[r2SCAN+rVV10] elpasolite CLLC: energy separation ΔE to the next valence band = 0.00 eV
[r2SCAN meta-GGA] TaNiZn (P-62m): principal EFG component Vzz at the Ta site = 5.16 ×10²¹ V/m², EFG asymmetry parameter η at the Ta site = 0.74, Ta NQCC (absolute value) = 396 MHz, highest zero-field quadrupole resonance frequency of the Ta nuclei = 79.8 MHz, principal EFG component Vzz at the Zn site = 2.73 ×10²¹ V/m², EFG asymmetry parameter η at the Zn site = 0.65
[r2SCAN+rVV10] Cs3Mg2SnCl9 (#164): volume = 28 Å³ per atom
[BEEF-vdW] molybdenum(VI) oxide (MoO3) (#63), ε_[010] = -0.5%, uniaxial (remark: doubtful: it relaxed to a cell whose proportions differ from the given one's by over 8%): computed band gap = 0.1 eV [experiment: unstrained MoO3 (orthorhombic alpha-MoO3, Pnma): band gap = 3.2 eV]